Simulation summary

compound, symmetry, system, theory, remark, result, measured
In₂Ti₄Hf₂N, "I4/mmm, no. 139", -, r2SCAN meta-GGA, -, formation enthalpy -0.59 eV/atom, -
InLa₄SbS₉, "P4₁2₁2, no. 92", -, r2SCANh, -, average volume per atom 25.4 Å³/atom, "volume 24.90 Å³/atom (293 K, diffraction)"
a-AsTeSe (atomic ratio As:Te:Se = 18:55:27), -, -, r2SCAN with HSE06's shift, a learned potential made the glass, index of refraction (n) for 1550 nm light 4.225, -
Al₃Ni₂Y, "P6/mmm, no. 191", -, r2SCAN meta-GGA, -, hyperbolic bandwidth 0.00 eV; mean interband ε″ (800–2500 nm) 39, -
Ge8Te7Se, R3m, "(11-20) surface, ending in Ge over Ge2Te4, from the bulk band edges", HSE06 hybrid DFT, -, surface EA 4.10 eV, -
AgPtBa₂, "Amm2, no. 38", -, r2SCAN meta-GGA, -, electronic density of states N(EF) with SO coupling 0.60 per eV per atom, -
Cu2Fe3V(PO4)6, P1, -, r2SCAN+U, -, energy above hull (E_hull) 50 meV per atom; mass density 3.54 g/cm^3, -
a-Si₂₃.₆B₁₁.₆O₆₄.₇, -, -, r2SCAN+rVV10, a learned potential made the glass, "cv (harmonic, 100 K) 0.283 J/g·K; cv (harmonic, 150 K) 0.433 J/g·K; cv (harmonic, 200 K) 0.563 J/g·K; cv (harmonic, 250 K) 0.675 J/g·K; cv (harmonic, 300 K) 0.771 J/g·K; cv (harmonic, 400 K) 0.923 J/g·K", -
AuS, "P2₁/c, no. 14", -, RPA@r2SCAN, -, formation enthalpy -0.05 eV/atom, -
La₄SbP₃, "Pmmm, no. 47", -, r2SCAN+rVV10, -, electronic density of states N(EF) with SO coupling 0.04 per eV per atom, -
Pd₂Ni₇As₂, "P1̄, no. 2", -, r2SCAN meta-GGA, -, NN Ni–As separation 2.29 Å; Ni–Ni nearest-neighbor distance 2.46 Å; NN Pd–As separation 2.50 Å, -
orthorhombic Cu₃Ge (001)/monoclinic PaOBr₃ (101̄) Schottky contact, -, -, r2SCAN+rVV10 with HSE06 band edges, this method failed a lab check: a barrier's change between two metals on one substrate, n-type Schottky barrier height 0.64 eV; p-type Schottky barrier height 2.16 eV, -
Lu5Zr3Co16, P-4m2, -, r2SCAN meta-GGA, -, mass density 10.05 g/cm^3; signed distance to the hull of all other phases (positive above) 14 meV per atom; energy of cohesion 4.97 eV/atom; total density of states (TDOS) at EF 0.75 per eV per atom, -
ScPo, "P6₃/mmc, no. 194", -, PET-MAD-S 1.6 (machine-learned potential), without LO-TO splitting, highest optical phonon frequency at Γ 184 cm^-1, -
Ti₅Te₄, "I4/m, no. 87", evaluated at temperature T = 600 K, r2SCAN meta-GGA, "These force constants put the top of the spectrum at 262 cm⁻¹, where frozen waves give 276, so the fit is doubtful", cubic force at classical thermal amplitudes (% of harmonic) 27; four-phonon scattering as a percentage of all scattering of heat-carrying phonons 10; 100 × κC/(κP + κC) 12, -
ZnMgO₂, "C2/c, no. 15", -, PBEsol+D3(BJ), -, calculated minimum direct energy gap 2.656 eV, "ZnMgO2 (alloy, P63mc): band gap 4.5 eV (film)"
Ga₃NiV₁₂, "Pmmm, no. 47", -, r2SCAN meta-GGA, -, V–V nearest-neighbor distance 2.21 Å; NN V–Ni separation 2.61 Å; NN V–Ga separation 2.62 Å, -
Pt₄S₅Se₃, "Pm, no. 6", -, OFR2, doubtful: it includes the strain energy of another functional's geometry, formation enthalpy -0.45 eV/atom, -
ScAsS, "P2₁/m, no. 11", -, r2SCAN meta-GGA, -, average volume per atom 18.2 Å³/atom, -
Zn₂Ag₂La, "I4/mmm, no. 139", -, r2SCAN meta-GGA, -, C_abs/V of a small sphere in water (400–700 nm) 29 μm²/μm³; C_abs/V of a small sphere in water (700–1350 nm) 3.9 μm²/μm³, -
TaInPdO₆, "P4₂nm, no. 102", -, r2SCAN meta-GGA, -, energy above hull (E_hull) 87 meV per atom; energy of cohesion 5.34 eV/atom; mass density 7.84 g/cm^3; energy of formation including the spin-orbit interaction -1.838 eV/atom, -
PaAcBa₂As₄, "P2/m, no. 10", -, r2SCAN+rVV10 shifted to the HSE06 gap, -, n(0) 3.47; high-frequency relative permittivity 12.1; optical constant n at 589 nm 3.30; birefringence Δn at long wavelengths 0.232; refractive-index anisotropy at 589 nm 0.299; absorption threshold for vertical transitions at α = 1 μm⁻¹ 0.85 eV, -
Sn₂ZnCdCu₄S₈, "P4̄2m, no. 111", -, r2SCAN meta-GGA, -, energy above hull (E_hull) 10 meV per atom; energy of cohesion 3.56 eV/atom; mass density 4.69 g/cm^3; energy of formation including the spin-orbit interaction -0.543 eV/atom, -
AlPSe, P21/m, -, r2SCAN+rVV10, -, formation enthalpy -0.58 eV/atom, -